| Compound | Space group | Case | Theory | Remark | Result | expt. |
|---|---|---|---|---|---|---|
| thorium nitride iodide | #129 | - | r2SCAN+rVV10 | - | lowest optical vibration at Γ 63 cm⁻¹; highest vibration at Γ, with the longitudinal shift 619 cm⁻¹; least principal static permittivity 6.91 | - |
| CsLiMoSe4 | I-4 | - | r2SCAN+rVV10 | - | density 4.30 g/cm³; cohesive energy 3.66 eV/atom | - |
| HgMnWBr7 | #12 | - | r2SCAN+U+rVV10 | - | largest atomic moment 4.53 μB; magnetisation 0.19 T; lead of parallel spins over the best other order -114 meV per magnetic atom | - |
| AgInPo2 | #122 | - | HSE06 | - | calculated band gap 0.00 eV | - |
| germanium telluride | #44 | start: r²SCAN | derived from G0W0@r2SCAN | - | calculated mismatch between the G0W0 gap and 0.8 eV 0.07 eV | - |
| W2Ag | #164 | - | LDA | - | formation energy 0.52 eV per atom | - |
| Ba3ZnMn2O6 | #5 | - | HSE06 | - | largest atomic moment 3.86 μB; magnetisation 0.00 T; lead of parallel spins over the best other order -49 meV per magnetic atom | - |
| CrGeO4 | #88 | - | r2SCAN+U | - | density 5.56 g/cm³ | - |
| TiTaCu2 | #47 | - | PET-OMat-S (machine-learned potential) | without LO-TO splitting | highest zone-center phonon frequency 245 cm⁻¹ | - |
| Ni2C | #140 | - | r2SCAN+rVV10 | - | Drude plasma energy (mean over directions) 2.968 eV; Drude plasma energy (in the basal plane) 3.345 eV; Drude plasma energy (along c) 2.012 eV; resistivity times mean free path, ρλ (mean over directions) 21.46 10⁻¹⁶ Ω m²; resistivity times mean free path, ρλ (in the basal plane) 16.96 10⁻¹⁶ Ω m²; resistivity times mean free path, ρλ (along c) 45.69 10⁻¹⁶ Ω m² | - |
| SrHgSeS | #8 | element: Sr | r2SCAN, harmonic | - | lowest optical phonon at Γ (negative if imaginary) by r2SCAN 51 cm⁻¹; highest phonon at Γ without the LO shift by r2SCAN 346 cm⁻¹; lowest phonon among the waves that double the cell (negative if imaginary) by r2SCAN 15 cm⁻¹; most imaginary phonon (negative, or 0 if there is none) by r2SCAN 0 cm⁻¹; top of the phonon spectrum by r2SCAN 374 cm⁻¹; mean phonon frequency by r2SCAN 129 cm⁻¹ | - |
| CuRh | #164 | keeping the RuRh lattice | PBEsol | - | lowest optical phonon at the zone centre (negative if imaginary) 75.69 cm⁻¹; resistivity from phonons at 300 K (in the basal plane) 12.41 μΩ cm; resistivity from phonons at 300 K (along c) 14.34 μΩ cm; electron-phonon coupling constant λ 0.319; electrons' mean free path at 300 K 6.066 nm | - |
| Ru3RhB6 | #187 | compare: mixture | LDA | - | calculated band gap in LDA 0.00 eV | - |
| NbVO4 | #65 | - | r2SCAN | - | largest atomic moment 1.47 μB; magnetisation 0.00 T; lead of parallel spins over the best other order -63.6 meV per magnetic atom | - |
| BaThO3 | Pnma | - | r2SCAN | - | bulk modulus 117 GPa | - |
| TiRh5Ir4 | #12 | - | r2SCAN | - | formation energy -0.31 eV per atom | - |
| PtGeS | Pca21 | temperature: 300 | Boltzmann equation in PET-OMAD (on a structure that the potential relaxed and DFT didn't) | - | free path beyond which half of the heat is carried at 300 K by the Boltzmann equation in a learned potential 147.9 nm | - |
| rubidium hexafluorobismuthate | #132 | - | PBE0 | - | volume 20.2 Å³ per atom | RbBiF6 (R-3): volume = 16.93 Å³/atom (diffraction) |
| cubic perovskite CsCaBr3 | Pm-3m | start: r²SCAN | G0W0@r2SCAN | - | least direct gap by G0W0 from r2SCAN 7.52 eV; excess of the least direct gap over the band gap by G0W0 from r2SCAN 0.25 eV | - |
| CaCu2S2 | #164 | - | HSE06, on the structure from HSE06 | - | electronic permittivity in HSE06 6.32 | - |
| Hf3Ga11 | #123 | - | PBE | - | density 8.69 g/cm³; cohesive energy 3.74 eV/atom; states at Fermi level 0.36 per eV per atom | - |
| tin ditelluride | - | 2D slab | r2SCAN+D3(BJ) | doubtful | density of states within about 0.2 eV of the Fermi level 0.378 states/eV per atom | - |
| Ta2Si | I4/mcm | +3% biaxial strain in the (110) plane, other dimensions held | PBEsol | - | mean distance to the nearest neighbour 2.643 Å; shortest distance from Ta to its first shell of neighbours 2.647 Å; longest distance from Ta to its first shell of neighbours 3.342 Å | - |
| KB2PO6 | #1 | - | r2SCAN | - | net magnetic moment 0.00 μB per atom | - |
| La3TiSb5 | #193 | - | PBE | - | net magnetic moment 0.00 μB per atom | - |
| LiN | Immm | - | r2SCAN | - | least plasma energy over polarisations 2.13 eV; share of sunlight that a flat surface absorbs 45 %; transmittance of daylight through a film 200 nm thick 0.0 % | - |
| Sc5MgCoRu | #8 | - | r2SCAN | - | net magnetic moment 0.01 μB per atom | - |
| BaZn2Ga2 | #129 | - | rSCAN | - | calculated band gap 0.00 eV | - |
| ScAu2 | #139 | - | PET-OMAD-S (machine-learned potential) | - | bulk modulus 129 GPa | - |
| L12 TiPd3 | Pm-3m | - | PBEsol | - | density of states within about 0.2 eV of the Fermi level 0.574 states/eV per atom; mean Fermi velocity 2.061 10⁵ m/s; shear modulus (Hill average) 100.3 GPa; Young's modulus (Hill average) 259.4 GPa; elastic constant C11 302.2 GPa; elastic constant C12 161.3 GPa | - |
| EuPt4Ge2 | #65 | - | r2SCAN | - | formation energy -0.65 eV per atom | - |
| Na2ScH4 | R-3m | - | r2SCAN+rVV10 | - | formation energy -0.36 eV per atom | - |